First-principles data

According to EAM (force field), TaW₅ [C2/m] has a volume of 16 Å³ per atom.

According to r²SCAN, alpha-lithium iodate has a largest Pockels coefficient of 8.30 pm/V, a largest n3r of 49.5 pm/V and a largest n3r over the permittivity along the field of 7.31 pm/V.

At the MS2 level, hcp Ru [P63/mmc] shows a calculated band gap of 0.0 eV. Experimentally, Ru (P63/mmc) has a band gap of 0 eV (a metal, no gap).

At the r²SCAN level, Y₆O₈(O₂) [C2/m] shows a calculated least direct gap of 4.65 eV.